Computed values

Q: What does LDA give for CuAu3 (Pm-3m) (on the lattice of LiAu3)?
A: The Fermi-surface average of vF is 8.193 10⁵ m/s, the G_VRH is 36.87 GPa, the VRH-averaged elastic modulus E is 103.6 GPa, the single-crystal elastic constant C11 is 213.2 GPa, the single-crystal elastic constant C12 is 167.5 GPa and the single-crystal elastic constant C44 is 50.81 GPa.

Q: What does PBE give for tetragonal V3Cr2C2H4 (#139)?
A: The mass density is 5.49 g/cm^3, the E_compound − E_competing phases is 74 meV per atom, the cohesive energy is 4.69 eV atom⁻¹ and the total DOS at the Fermi energy is 0.49 per eV per atom.

Task: estimate the PBEsol result for rhombohedral FeNi3Be3Si (#146).
Answer: V/N 9.5 Å^3/atom

Task: estimate the PBEsol, quasi-harmonic to first order result for CsLuZn3Te5 (R3m).
Answer: PBEsol coefficient of linear thermal expansion (CLTE) at 300 K, averaged over the three axes 11.3 ppm/°C, mean linear CTE (300–1000 K, PBEsol) 11.6 ppm/°C, mode-averaged Grüneisen parameter at 300 K calculated with the PBEsol functional 1.03 and isochoric thermal pressure coefficient at 300 K calculated with the PBEsol functional 1.33 MPa/K

Task: estimate the r2SCAN result for Mn3TiTe4 (P-3m1).
Answer: mass density 6.14 g/cm^3 and cohesive energy 3.53 eV atom⁻¹

Task: estimate the r²SCAN, of the electrons alone, at long wavelengths result for monoclinic ZrSnF6 (#13).
Answer: n_max − n_min 0.082 and refractive index n 1.757

Q: What does r2SCAN give for monoclinic LaB3O6 (#4)?
A: The formation energy from the elements is -2.97 eV atom⁻¹.

Q: What does HSE06+D3 give for rhombohedral ScSn2TaO6 (#146)?
A: The formation energy from the elements is -2.44 eV atom⁻¹.

Q: What does r2SCAN give for Li3B2Cl9 (P-1)?
A: The V/N is 23.3 Å^3/atom.

Q: What does PBEsol, at 300 K with vibrations give for HoZn2 (Imma)?
A: The mean atomic volume at T = 300 K from the PBEsol functional with lattice vibrations is 19.03 Å^3/atom.
In experiments on it, the volume is 19.98 Å³/atom (diffraction).

Task: estimate the PBE result for orthorhombic CrTiOCl7 (#44).
Answer: formation energy from the elements -1.40 eV atom⁻¹

Task: estimate the MACE-MPA-0 (machine-learned potential) result for V substituting for Ta in TaWSSe3 (P3m1) (1 in 4) (remark: doubtful: it includes the strain energy of another functional's geometry).
Answer: energy of substitution 0.62 eV

Task: estimate the strained cells' levels (r²SCAN, without spin-orbit coupling) result for orthorhombic Li2MgH4 (#65) (temperature: 600, bands: hse06, carriers: holes, doping: 21).
Answer: hole deformation potential 1.8 eV

Q: What does HSE03 give for tetragonal SnVGe2 (#115)?
A: The largest single-site spin moment (m_max) is 1.481 Bohr magnetons.

Q: What does PBE give for hexagonal SmPt2B (#180)?
A: The formation energy from the elements is -0.97 eV atom⁻¹.

Q: What does GW (G0W0@r²SCAN) give for orthorhombic KSrCl3 (#62)?
A: The calculated VBM–CBM gap is 8.62 eV.